Calculated properties

When Ti$_2$V$_2$Zn (I4/mmm) is calculated with DFT (r2SCAN), the theoretical energy gap is 0.00 eV.

When K3Tl2US6 (P-1) is calculated with r²SCAN+rVV10 shifted to the HSE06 gap, the refractive index at 9° from [001] at a wavelength of 589 nm is 2.31, the index of refraction at 589 nm along a principal axis tilted 10° from a is 2.43 and the 589 nm refractive index along an indicatrix axis inclined at 19° to b is 2.57.

We ran DFT (r2SCAN) on KNaSO4 (P3m1) (remark: has imaginary modes) and found that its ε$_∞$ is 2.26, its refraction index is 1.50, its optical anisotropy Δn is 0.008, its normal-incidence reflectance below the band gap is 0.040, its electronic dipole polarizability is 6.82 Å³ per formula unit and its highest polar longitudinal optical phonon frequency is 1251 1/cm. In experiments on it, the refractive index is 1.49 (powder, at 589 nm, in the basal plane, grain immersion).

We ran DFT (r2SCAN) on a random alloy of Au$_{0.254}$Pt$_{0.746}$ (Fm$\bar{3}$m) and found that its mean separation between nearest-neighbor gold atoms is 2.82 angstrom, its average Au–Pt nearest-neighbor distance is 2.83 angstrom and its mean separation between nearest-neighbor platinum atoms is 2.81 angstrom.

We ran DFT (r2SCAN) on Ni$_3$AlSi (C2/m) and found that its bulk modulus B$_0$ is 201 GPa.

We ran r²SCAN with spin–orbit coupling on Pb$_2$SBr$_2$ (Cmcm) and found that its energy separation of the spin-split valence bands is 0.00 meV, its k-linear spin-splitting coefficient of the valence band is 0.00 eV Å, its magnitude of the conduction-band spin splitting is 0.00 meV and its conduction-band spin-splitting coefficient α is 0.00 eV Å.

When ordered SnSe$_{0.5}$S$_{0.5}$ (Pmc2$_1$) is calculated with r²SCAN+rVV10 and r²SCAN, the max. longitudinal piezo coefficient e is 0.68 C/m², the piezoelectric coefficient d$_{33}$ maximized over crystal orientation is 16.0 pC/N, the max. piezo charge constant d (shear mode) is 22.9 pC/N, the magnitude of d$_h$ is 4.5 pC/N, the highest longitudinal piezoelectric coefficient g is 55.4 mV m/N and the maximum piezoelectric coupling k² for the thickness mode is 2.9 %.

We ran HSE06 with spin–orbit coupling on holes in RbSb$_2$Se$_4$ (P$\bar{1}$) and found that its (S²σ/τ)_max at T = 300 K is 6.5 ×10¹⁰ W/(m K² s), its (S²σ/τ)_max at T = 600 K is 15 ×10¹⁰ W/(m K² s) and its (S²σ/τ)_max at T = 900 K is 22 ×10¹⁰ W/(m K² s).

When EuSc2Te4 (P2/m) is calculated with r²SCAN+rVV10, the magnitude of the spin contribution to the europium magnetic moment in the presence of SOC is 6.80 Bohr magnetons and the total spin magnetic moment with spin-orbit coupling is 6.95 μB per formula unit.

When electrons in Ba4SeS3 (Cmmm) is calculated with r²SCAN with spin–orbit coupling, the thermoelectric power (TEP) at 600 K with doping of 1e+18 per cubic centimetre is -592 uV/K, the thermoelectric power (TEP) at 600 K with doping of 1e+19 per cubic centimetre is -394 uV/K, the thermoelectric power (TEP) at 600 K with doping of 1e+20 per cubic centimetre is -204 uV/K and the thermoelectric power (TEP) at 600 K with doping of 1e+21 per cubic centimetre is -64 uV/K.

When BaZnSn (Cmcm) is calculated with DFT (r2SCAN), the theoretical energy gap is 0.00 eV.

When tetragonal BaPbO$_3$ (I4/mcm) is calculated with optPBE-vdW, the average volume per atom is 16.5 Å^3/atom. As measured, BaPbO3 (C2/m) has a volume of 15.47 Å³/atom (diffraction).